First-principles data

dicesium lithium chromicyanide (space group P2_1/c) | DFT-r2SCAN | maximum integrated spin magnetization within an atomic sphere: 2.24 Bohr magnetons | avg. spin splitting (VBM − 1 eV to VBM): 0.001 eV | average spin splitting in the lowest 1 eV of unoccupied states: 0.00 eV | E(best non-AM order) − E(best AM order): 0.2 meV per magnetic atom
Cu4O(PO4)2 (space group P-1) | r²SCAN+U | maximum integrated spin magnetization within an atomic sphere: 0.74 Bohr magnetons
NbV4Cr5 (space group P4/mmm) | DFT-r2SCAN | maximum integrated spin magnetization within an atomic sphere: 1.86 Bohr magnetons
AuSb2O6 (space group P4_2/mnm) | DFT-r2SCAN | maximum integrated spin magnetization within an atomic sphere: 0.45 Bohr magnetons
GdPd2O4 (space group I4_1/a) | DFT-r2SCAN | maximum integrated spin magnetization within an atomic sphere: 6.88 Bohr magnetons
La2Co2Sn (space group C2/c) | DFT-r2SCAN | maximum integrated spin magnetization within an atomic sphere: 1.60 Bohr magnetons | avg. spin splitting (VBM − 1 eV to VBM): 0.081 eV | average spin splitting in the lowest 1 eV of unoccupied states: 0.12 eV | largest transport spin polarization: 18 % | E(best non-AM order) − E(best AM order): 18 meV per magnetic atom
Cr2FeC2 (space group Cmcm) | DFT-r2SCAN | maximum integrated spin magnetization within an atomic sphere: 1.94 Bohr magnetons
Ca2InRhO6 (space group P2_1/c) | DFT-r2SCAN | maximum integrated spin magnetization within an atomic sphere: 0.92 Bohr magnetons | E(best non-AM order) − E(best AM order): -3.1 meV per magnetic atom
Ag2NiCr2Se6 (space group C2/m) | DFT-r2SCAN | maximum integrated spin magnetization within an atomic sphere: 2.91 Bohr magnetons
Sr2SnIrO6 (space group P2_1/c) | DFT-r2SCAN | maximum integrated spin magnetization within an atomic sphere: 0.44 Bohr magnetons | E(best non-AM order) − E(best AM order): -9.0 meV per magnetic atom
Cs2YNpS4 (space group P2/m) | r²SCAN+rVV10 | maximum integrated spin magnetization within an atomic sphere: 3.62 Bohr magnetons
AgNiS2 (space group R-3m) | DFT-r2SCAN | maximum integrated spin magnetization within an atomic sphere: 0.78 Bohr magnetons
Ti4MoBi2 (space group I4/mcm) | DFT-r2SCAN | maximum integrated spin magnetization within an atomic sphere: 0.58 Bohr magnetons | E(best non-AM order) − E(best AM order): -3.8 meV per magnetic atom
CePtSn (space group Pnma) | DFT-r2SCAN | maximum integrated spin magnetization within an atomic sphere: 0.94 Bohr magnetons | E(best non-AM order) − E(best AM order): -5.3 meV per magnetic atom; vs lab value: ordered moment = 0.84 μB (for Ce, the root mean square of a modulated moment, at 2 K, by neutron diffraction, on a single crystal)
CaAgGe2O6 (space group C2/c) | DFT-r2SCAN | maximum integrated spin magnetization within an atomic sphere: 0.42 Bohr magnetons
Ti2MoCo (space group P4/mmm) | DFT-r2SCAN | maximum integrated spin magnetization within an atomic sphere: 1.25 Bohr magnetons